{"compound": "tetragonal hafnium zirconium nitride HfZrN2", "space_group": "No. 123", "method": "r²SCAN", "volume [Å³ per atom]": 11.8}
{"compound": "cubic titanium vanadium nitride TiV3N4", "space_group": "No. 221", "method": "r²SCAN", "volume [Å³ per atom]": 9.1}
{"compound": "VFePt2", "space_group": "P4/mmm", "method": "PET-OMat-S (machine-learned potential)", "volume [Å³ per atom]": 14.0}
{"compound": "Hf4GaGeB2", "space_group": "P-6m2", "method": "HSE", "volume [Å³ per atom]": 17.4}
{"compound": "Ba8Pt3Au", "space_group": "R-3m", "method": "r²SCAN+rVV10", "volume [Å³ per atom]": 45.4}
{"compound": "tetragonal manganese copper antimonide Mn2Cu9Sb", "space_group": "No. 123", "system": "at 1.5 GPa", "method": "GGA-PBEsol", "volume [Å³ per atom]": 12.6}
{"compound": "tetragonal Y-Zn-Al compound Y2ZnAl", "space_group": "No. 123", "method": "GGA-PBEsol", "volume [Å³ per atom]": 22.3}
{"compound": "ScZrB4", "space_group": "Immm", "method": "r²SCAN", "volume [Å³ per atom]": 10.2}
{"compound": "hexagonal Yb-Zn-In compound YbZnIn", "space_group": "No. 194", "method": "r²SCAN", "volume [Å³ per atom]": 22.7}
{"compound": "orthorhombic cesium bismuth bromide Cs2BiBr5", "space_group": "No. 62", "method": "r²SCAN+rVV10", "volume [Å³ per atom]": 37.0}
{"compound": "hexagonal Ga2BAs3O12", "space_group": "No. 176", "method": "r²SCAN", "volume [Å³ per atom]": 12.1}
{"compound": "tetragonal Mn2B", "space_group": "No. 140", "method": "HSEsol", "volume [Å³ per atom]": 10.9, "observed": "volume = 9.29 Å³/atom (diffraction)"}
{"compound": "cubic sodium thallium manganese hydride NaTlMnH6", "space_group": "No. 216", "method": "GGA-PBEsol", "remark": "not the ground state", "volume [Å³ per atom]": 11.6}
{"compound": "orthorhombic Ca3GeS4", "space_group": "No. 42", "method": "r²SCAN", "volume [Å³ per atom]": 22.9}
{"compound": "orthorhombic zirconium titanium iron hydride Zr3TiFe4H4", "space_group": "No. 42", "method": "r²SCAN+rVV10", "remark": "doubtful: the cells may be in different spin or electronic states, so their differences needn't come from the stated change", "volume [Å³ per atom]": 11.2}
{"compound": "rhombohedral bismuth indium sulfide BiInS2", "space_group": "No. 166", "method": "r²SCAN+rVV10", "volume [Å³ per atom]": 25.6}
{"compound": "tetragonal Mo-Pd-Pt compound MoPd3Pt4", "space_group": "No. 139", "method": "r²SCAN", "volume [Å³ per atom]": 15.1}
{"compound": "MnAg5", "space_group": "Cmmm", "method": "r²SCAN", "volume [Å³ per atom]": 17.1}
{"compound": "cubic BaZrO3", "space_group": "Pm-3m", "method": "GGA-PBEsol", "volume [Å³ per atom]": 14.6, "observed": "volume = 14.73 Å³/atom (diffraction)"}
{"compound": "triclinic Pd-Pt-In compound Pd3PtIn", "space_group": "No. 2", "method": "r²SCAN", "volume [Å³ per atom]": 15.8}
{"compound": "monoclinic Ru3FeCa2Si2P2", "space_group": "No. 5", "method": "PET-OMat-S (machine-learned potential)", "volume [Å³ per atom]": 16.2}
{"compound": "YPdGeSi", "space_group": "Cmcm", "system": "+1.5% biaxial strain in the (010) plane", "method": "GGA-PBEsol", "volume [Å³ per atom]": 18.5}
{"compound": "triclinic titanium germanide TiGe3", "space_group": "No. 2", "method": "r²SCAN", "volume [Å³ per atom]": 17.6}
{"compound": "monoclinic zirconium tantalum molybdenum sulfide ZrTa2MoS8", "space_group": "No. 8", "method": "rev-vdW-DF2", "volume [Å³ per atom]": 19.7}